Formula & Symmetry & System & Theory & Remark & Result & measured \\
\hline
Sr2GeO4 & I4/mmm & +2% biaxial strain in the (001) plane & r2SCAN+D3(BJ)-ATM & - & static relative permittivity 19.9 & - \\
Ti$_2$Fe$_3$Al intermetallic & P6$_3$/mmc & - & r2SCAN & - & net spin moment 0.59 μB per atom & - \\
NbMnPt$_6$ intermetallic & P4/mmm & - & r2SCAN & - & net spin moment 0.62 μB per atom & - \\
SnGe$_3$S$_8$ & P1 & - & HSE06 & - & computed band gap 2.96 eV & - \\
Hg2SeTe & P3m1 & - & PBEsol & - & computed band gap 0.00 eV & - \\
Cm ScAl3N4(010) [wurtzite (11-20)] on Cmc21 Ca3Ti2O7(110) & - & - & r2SCAN+rVV10 & - & work of separation W$_{sep}$ 2.49 J/m2; shortest interatomic distance across the interface 1.77 angstrom; interfacial dipole 0.62 eV & - \\
huanzalaite (MgWO$_4$) & - & - & HSEsol & - & computed minimum direct band gap 4.863 eV & band gap = 4.95 eV (77 K, excitation threshold of thermally stimulated luminescence) \\
yttrium manganese nickel silicide (Y$_2$MnNiSi$_2$) & P2$_1$/m & - & r2SCAN & - & computed band gap 0.00 eV & - \\
Ca$_2$RuPdSn$_4$ intermetallic & Amm2 & - & r2SCAN & - & volume-normalized absorption cross section of a small nanosphere in water (400–700 nm) 16 μm²/μm³; volume-normalized absorption cross section of a small nanosphere in water (700–1350 nm) 7.4 μm²/μm³ & - \\
(H3O)Cl·H2O & P21/c & - & r2SCAN+rVV10 shifted to the HSE06 gap & - & real part of the refractive index at 589 nm with the electric field 3° off the a axis 1.56; RI at 589 nm (along b) 1.58; refractive index at 589 nm nearly normal to the ab plane 1.59 & - \\
Y$_2$Pt$_4$InAl intermetallic & P$\bar{3}$m1 & - & r2SCAN & - & Im ε$_{inter}$ at ħω = 0.5 eV 77; Im ε$_{inter}$ at ħω = 0.75 eV 53; Im ε$_{inter}$ at ħω = 1 eV 29; Im ε$_{inter}$ at ħω = 1.25 eV 24; Im ε$_{inter}$ at ħω = 1.5 eV 18; Im ε$_{inter}$ at ħω = 2 eV 13 & - \\
FeGaTeO6 & P-31c & - & r2SCAN+U shifted to the HSE06 gap & - & ordinary index n$_o$ at 589 nm (E ⊥ c) 2.15; index of refraction along c at a wavelength of 589 nm 2.14 & - \\
Ti$_3$WC$_2$As$_2$ & P3m1 & - & HSE06 & - & density of states N(E) averaged over approximately E$_F$ ± 0.2 eV 0.172 states/eV per atom & - \\
calcium tin arsenide (CaSnAs$_2$) & I$\bar{4}$2d & - & HSE06 & - & lowest zone-center optical phonon frequency (negative if imaginary) 67.57 cm⁻¹ & - \\
B$_{0.6}$N$_{0.33}$H$_{0.07}$ glass (density 2.142 g/cm³) & - & - & r2SCAN with HSE06's shift & a learned potential made the glass; this method failed a lab check: refractive index & refractive index at 633 nm 2.418 & - \\
Ga$_2$ZrI$_4$Br$_2$ & C2/m & - & r2SCAN+rVV10 & - & V$_{zz}$(Ga) 2.82 ×10²¹ V/m²; EFG asymmetry parameter η at the Ga site 0.40; Ga quadrupolar coupling constant C$_Q$ (absolute value) 11.7 MHz; highest nuclear quadrupole resonance frequency of gallium 5.99 MHz; V$_{zz}$(Zr) -4.42 ×10²¹ V/m²; EFG asymmetry parameter η at the Zr site 0.18 & - \\
(NH$_4$)$_2$MoF$_6$ & P$\bar{3}$m1 & - & r2SCAN+U+rVV10 & - & E$_{hull}$ 0.0 meV per atom; mass density 2.87 g/cm^3 & - \\
barium chromium nitride (Ba$_5$CrN$_5$) & C2/m & Si-on-N substitution (site 1 of 3), 1/20 substitution & PBEsol & - & substitutional energy 2.32 eV & - \\
barium lanthanum rhodium oxide (Ba$_2$LaRhO$_6$) & C2/m & - & r2SCAN & - & rhodium 4d occupation number per atom 6.6; centroid of the occupied Rh 4d PDOS (E$_F$ = 0) -4.32 eV; oxygen 2p occupation number per atom 4.9; centroid of the occupied O 2p PDOS (E$_F$ = 0) -2.66 eV & - \\
NiAl(110)–KCl(001) interface & - & - & r2SCAN+rVV10 with HSE06 band edges & - & n-type barrier height 3.89 eV & - \\
cubic NaBr(100) deposited on cubic RuSe$_2$(100) & - & - & r2SCAN+rVV10 & - & work of separation W$_{sep}$ 0.534 J/m2; shortest interatomic distance across the interface 2.88 angstrom; interfacial dipole -0.889 eV & - \\
RbLaMnWO$_6$ & P2$_1$ & - & r2SCAN+U & - & V$_{zz}$(W) -2.19 ×10²¹ V/m²; EFG asymmetry parameter η at the W site 0.49 & - \\
NaI·2H$_2$O & P$\bar{1}$ & mobile electrons & HSE06 + SOC & - & Seebeck coefficient S at T = 600 K and doping concentration 1e+18 cm⁻³ -462 μV/K; Seebeck coefficient S at T = 600 K and doping concentration 1e+19 cm⁻³ -267 μV/K; Seebeck coefficient S at T = 600 K and doping concentration 1e+20 cm⁻³ -102 μV/K & - \\
lanthanum tungsten nitride (LaWN$_3$) & Pmc2$_1$ & - & r2SCAN + SOC & - & spin-splitting energy ΔE (VB) 0.00 meV; conduction-band spin splitting Δ$_c$ 10 meV; conduction-band spin-splitting constant α 0.22 eV Å & - \\